Crystal, Symmetry, System, Theory, Remark, Result, measured
Sc(TeO3)F, Pnna, Sb on Te's site, r2SCAN with HSE06 band edges, -, no. of unpaired e⁻ (charge +1) 0.00; no. of unpaired e⁻ (charge 0) 1; no. of unpaired e⁻ (charge -1) 0.00, -
α-NaVO3, C2/c, -, vdW-DF3-opt2, -, volume 13.9 Å³/atom, NaVO3 (Cc): volume = 13.74 Å³/atom (diffraction)
orthorhombic LaPS, "Pnma, orthorhombic", T = 600 K, r2SCAN meta-GGA, "metallic, and in good metals electrons carry most of the heat; the lattice part leaves out scattering by electrons, so may be too high", phononic part of the thermal conductivity for heat flow along the crystallographic a axis 1.7 W/m·K; κL along b 4.7 W/m·K; lattice thermal conductivity along the c axis 3.4 W/m·K, -
orthorhombic ZnNi2Tb2, "Immm, orthorhombic", "(011) surface plane, Tb-terminated, with Ni beneath", r2SCAN meta-GGA, -, E_vac − EF 2.92 eV, -
monoclinic CoAgCaCl5, "C2/c, monoclinic", -, r2SCAN+U+rVV10, -, ΔEf -1.50 eV/atom, -
rhombohedral IrFe3Nb2, "R-3m, rhombohedral", -, r2SCAN + spin-orbit coupling, -, orbital moment per Fe atom (M ∥ c) 0.079 Bohr magnetons; local orbital moment on Fe for spin quantisation along the a axis 0.086 Bohr magnetons, -
RbLaSe2(10-14) on zirconium disulfide (0001), -, -, r2SCAN+rVV10, -, work of separation 0.34 J/m^2; minimum atom–atom distance between film and substrate 3.39 Å; dipole potential step across the interface -0.66 eV, -
BaNiO2, Cmcm, -, r2SCAN meta-GGA, -, energy above the convex hull 0.0 meV atom⁻¹; E_coh 5.16 eV/atom; mass density 6.04 g/cm^3, -